First-principles data

Mg₂ZnS₃ [Cc, #9] / HSE / theoretical Eg (direct): 4.12 eV
CuAu-ordered copper aluminum diselenide / HSE / theoretical Eg (direct): 1.91 eV; vs measured: CuAlSe2 (I-42d): band gap = 2.67 eV (295 K)
AcB₂O₄Br [P1̄, #2] / HSE / theoretical Eg (direct): 5.90 eV / theoretical Eg (with SOC): 5.85 eV / theoretical direct band gap with SOC: 5.85 eV
As₂Se₃ (arsenic selenide) [P2₁/c, #14] / HSE06+D3 / theoretical Eg (direct): 1.92 eV / crystal density: 5.42 g/cm3 / E_compound − E_competing phases: -35 meV per atom; vs measured: density = 4.85 g/cm³ (monoclinic, single crystal, 293 K); As2Se3 (phase not stated): smallest direct gap = 2.2 eV (single crystal, optical absorption and photoconduction)
C12H9Br2O4P [Pc] / HSE / theoretical Eg (direct): 5.04 eV / theoretical Eg (with SOC): 4.98 eV
BaLaF5 [P21/m] / HSE / theoretical Eg (direct): 9.24 eV
Na₆CuCl₈ [I4/mmm, #139] / HSE / theoretical Eg (direct): 2.48 eV
VF₃ (vanadium(III) fluoride) [R3̄c, #167] / HSE / theoretical Eg (direct): 3.38 eV / crystal density: 3.32 g/cm3 / E_compound − E_competing phases: -144 meV per atom; vs measured: density = 3.36 g/cm³ (293 K, pyknometry)
Cs2PbYbCl6 [Fm-3m] / r²SCAN+rVV10 / theoretical Eg (direct): 0.65 eV / theoretical Eg (with SOC): 0.00 eV
Rb₂TlZrOF₅ [I4mm, #107] / r²SCAN / theoretical Eg (direct): 4.54 eV / theoretical Eg (with SOC): 4.29 eV
Sr8P5Cl [I-4] / HSE / theoretical Eg (direct): 2.18 eV / theoretical Eg (with SOC): 2.16 eV
RbHoS₂ [R3̄m, #166] / GW (G0W0@r²SCAN) (remark: 4f levels left out) / theoretical Eg (direct): 4.79 eV / quasi-particle pole strength at the valence band top: 0.78 / spectral weight of the quasiparticle peak at the CBM: 0.82
K₃NpPu₃Te₈ [R3̄m, #166] / HSE / theoretical Eg (direct): 1.74 eV
vacancy-ordered double perovskite rubidium hexachlorozirconate / r²SCAN+rVV10 / theoretical Eg (direct): 3.94 eV
Ag₂CdSiSe₂S₂ [C2, #5] / GW (G0W0@r²SCAN) / theoretical Eg (direct): 1.96 eV / quasi-particle pole strength at the valence band top: 0.77 / spectral weight of the quasiparticle peak at the CBM: 0.80 / theoretical Eg (with SOC): 1.83 eV / theoretical direct band gap with SOC: 1.93 eV
RbSrVBr₆ [P3̄1c, #163] / HSE / theoretical Eg (direct): 2.90 eV
BiFeSc₂O₆ [R3, #146] / HSE / theoretical Eg (direct): 2.98 eV / theoretical Eg (with SOC): 2.82 eV
Sr₃(AsO₄)₂ (strontium arsenate) [R3̄m, #166] / HSE / theoretical Eg (direct): 6.21 eV / theoretical Eg (with SOC): 6.14 eV
LiZn2InTe4 [I-42m] / r²SCAN+rVV10 / theoretical Eg (direct): 1.84 eV / theoretical Eg (with SOC): 1.57 eV
C₆H₄IN₃ [P2₁/c, #14] / HSE / theoretical Eg (direct): 3.82 eV / theoretical Eg (with SOC): 3.66 eV / theoretical direct band gap with SOC: 3.80 eV
C₁₂H₂₄Ca₂CoN₆O₂₄ [P1̄, #2] / r²SCAN+U+rVV10 / theoretical Eg (direct): 2.44 eV
KSbTeSe [P3m1] / HSE / theoretical Eg (direct): 1.79 eV / theoretical Eg (with SOC): 1.07 eV / theoretical direct band gap with SOC: 1.59 eV
C₁₃H₁₈N₄O₃S [P1̄, #2] / HSE / theoretical Eg (direct): 3.36 eV / theoretical Eg (with SOC): 3.35 eV
Mg₂FeNb₂O₈ [C2/c, #15] / HSE / theoretical Eg (direct): 2.75 eV